DFT results

formula  space group  case  method  remark  result  experimental value
SnSeTe  #164  biaxially strained by +3% in the (0001) plane, cell otherwise fixed  LDA  -  energy relative to the unstrained cell 17.26 meV/atom; mean in-plane stress, positive in tension 3.346 GPa  -
ZrRuFePb  #216  -  vdW-DF-C09  -  elastic constant C44 94.70 GPa; Poisson's ratio (Hill average) 0.302; longitudinal speed of sound in a polycrystal 5.164 km/s; transverse speed of sound in a polycrystal 2.752 km/s; elastic Debye temperature 359.9 K  -
tolbachite (CuCl2)  #12  -  HSE06  -  electronic permittivity 3.73; refractive index 1.93; birefringence 0.507; reflectance below the gap 0.101; electronic polarisability 7.24 Å³ per formula unit  -
La4TaN5  #79  -  r²SCAN  -  mean Bader charge (La) 1.62 e; mean Bader charge (Ta) 2.36 e; mean Bader charge (N) -1.77 e  -
TlCl4  C2/m  -  r2SCAN+rVV10  -  electron mass within layers 1.5 m_e; electron density of states mass 1.5 m_e; effective density of conduction states at 300 K 4.4e+19 per cm³; distance to the next conduction band 0.19 eV; hole mass 9.4 m_e; hole mass within layers 12 m_e  -
hexagonal BaVS3  #194  -  r²SCAN  -  states at the Fermi level per eV per atom of its element (Ba 5d) 0.049; states at the Fermi level per eV per atom of its element (V 3d) 1.37; states at the Fermi level per eV per atom of its element (S 3p) 0.22  -
NaLi2VBr6  #146  -  r2SCAN+U+rVV10  -  site moments (V) 1.86 μB  -
Bi6TiV2O16  #5  -  r²SCAN  -  strongest Raman line 890 cm-1; strongest Raman line percent of area 12; strongest Raman line efficiency 440 ×10⁻⁹ per cm per sr; total Raman efficiency 3600 ×10⁻⁹ per cm per sr; mean electronic permittivity 5.44  -
Ba2Pd6AuB  R-3m  -  r²SCAN  -  reflectance (450 nm) 52 %; reflectance (550 nm) 53 %; reflectance (633 nm) 54 %; reflectance (650 nm) 54 %  -
monolayer MoSe2 contacted by Ca2N  -  -  r2SCAN+rVV10 with HSE06 band edges  this method failed a lab check: a barrier's change between two contacts, against spectra  electron barrier 0.534 eV; hole barrier 1.27 eV  -
C16H17AlBrNS  #2  -  r2SCAN + spin-orbit coupling  -  valence spin splitting 0.00 meV; valence spin splitting coefficient α 0.00 eV Å; conduction spin splitting 0.00 meV; conduction spin splitting coefficient α 0.00 eV Å  -
ScRuAl2  #11  -  r²SCAN  -  unscreened plasma energy of free electrons 3.51 eV; least unscreened plasma energy over polarisations 3.18 eV; lowest plasmon 17.14 eV; sunlight absorbed by an opaque piece 45 %; daylight through a 10 nm film 24 %; width of hyperbolic range 0.00 eV  -
HgGa4Sb4Te  R3m  N on Te's site, in the growth that favours it most  r2SCAN+rVV10 with HSE06 band edges  -  formation energy with Fermi level in mid gap 2.57 eV  -
Y2Pt3ZnGa4  #115  -  r²SCAN  -  states at the Fermi level per eV per atom of its element (Y 4d) 0.86; states at the Fermi level per eV per atom of its element (Pt 5d) 0.31; states at the Fermi level per eV per atom of its element (Zn 3d) 0.016; states at the Fermi level per eV per atom of its element (Ga 4s) 0.039; states at the Fermi level per eV per atom of its element (Ga 4p) 0.51  -
NaCoF3  Pnma  -  r2SCAN+U  -  energy above hull 0.0 meV/atom; density 3.94 g/cm³  -
BN  P63/mmc  -  a calculation of effective masses (r2SCAN on HSE06's structure, without spin-orbit coupling)  -  holes' distance to the next band at their edge 0.04 eV  -
CaTiSb2  #160  -  AM05  -  energy of formation -0.6 eV/atom  -
Sc6InGa5  #71  -  r²SCAN  -  plasma frequency 3.45 eV; rms Fermi velocity 4.55 ×10⁵ m/s; resistivity times mean free path 21.6 ×10⁻¹⁶ Ω m²; lowest plasma frequency 3.22 eV; highest plasma frequency 3.58 eV; resistivity times mean free path along best axis 20.6 ×10⁻¹⁶ Ω m²  -
Ag(BF4)2  C2/m  -  r2SCAN+rVV10  -  field gradient Vzz (Ag) 22.3 ×10²¹ V/m²; field gradient's asymmetry (Ag) 0.58; field gradient Vzz (B) 0.79 ×10²¹ V/m²; field gradient's asymmetry (B) 0.70; quadrupole coupling size (B) 0.778 MHz; highest NQR line (B) 0.420 MHz  -
MoO3  Cmcm  +1% uniaxial strain along [010]  M06  -  calculated smallest direct gap 2.857 eV  MoO3 (orthorhombic alpha-MoO3, Pnma): smallest direct gap = 3.2 eV (nanostructure, diffuse reflectance spectroscopy)
Cs3PO2S2  Imm2  -  PET-OMat-S (machine-learned potential)  -  lowest optical phonon at the zone centre (negative if imaginary) -31.91 cm⁻¹  -
MgRh2PdC  #123  -  r²SCAN  -  reflectance (450 nm) 47 %; reflectance (550 nm) 57 %; reflectance (633 nm) 60 %; reflectance (650 nm) 61 %  -
C10H26O6P2Sn  #2  -  r2SCAN+rVV10  -  calculated band gap 5.9 eV  -
Sc2Zn16Ge  R3m  -  r²SCAN  -  plasma frequency 4.06 eV; rms Fermi velocity 6.07 ×10⁵ m/s; resistivity times mean free path 19.5 ×10⁻¹⁶ Ω m²; lowest plasma frequency 3.79 eV; highest plasma frequency 4.55 eV; resistivity times mean free path along best axis 17.4 ×10⁻¹⁶ Ω m²  -